Calculated properties

We ran r²SCAN on Sr2MnGe2OS6 (P-42_1m) (AFM stacking of FM (100) layers) and found that its maximum atom-resolved spin moment is 4.325 Bohr magnetons and its ΔE vs. FM start is -12.48 meV per Mn atom.

When Zr3Zn4Al2 (C2/m) is calculated with r²SCAN, the unscreened Drude plasma frequency ħω_p is 3.63 eV, the minimum unscreened plasma energy over polarizations is 2.94 eV, the position of the lowest plasmon resonance is 15.67 eV, the percentage of solar radiation absorbed by an opaque slab is 49 %, the light transmittance τv of a 10 nm layer is 29 % and the hyperbolic spectral bandwidth Δ(ħω) is 0.00 eV.

When NiSbS (P2_1/c) is calculated with r²SCAN, the cell volume per atom is 18.1 Å^3/atom. As measured, NiSbS (P213) has a volume of 16.95 Å³/atom (diffraction).

We ran r2SCAN+rVV10 on the Mössbauer signal from 57Fe nuclei in C14H20BClFeOSn (P-1) and found that its δ(Fe) relative to α-Fe is 0.41 mm/s, its iron quadrupole splitting Δ is 1.82 mm/s, its zz component of the Fe electric-field-gradient tensor in its principal axis system is 10.9 ×10²¹ V/m² and its quadrupole asymmetry parameter for iron is 0.14.

When Cu2PtIn (I4/mmm) is calculated with HISS+SOC, the DOS within ~0.2 eV of EF is 0.254 states/eV per atom and the Fermi velocity averaged over the Fermi surface is 12.95 10⁵ m/s.

When a (001) slab of BaLa3Y2ScHfO12 (P1) is calculated with r²SCAN (remark: may be polar), the surface energy σ is 1.18 J/m2.

When a (100) slab of GaAlBAs3 (Imm2) (5.6 Å thick film) is calculated with DFT-LDA (remark: doubtful: it includes the strain energy of another functional's geometry), the surface energy σ is 0.94 J/m2.

When B2Al4AsSb5 (P3m1) is calculated with r²SCAN, the calculated bandgap is 0.00 eV.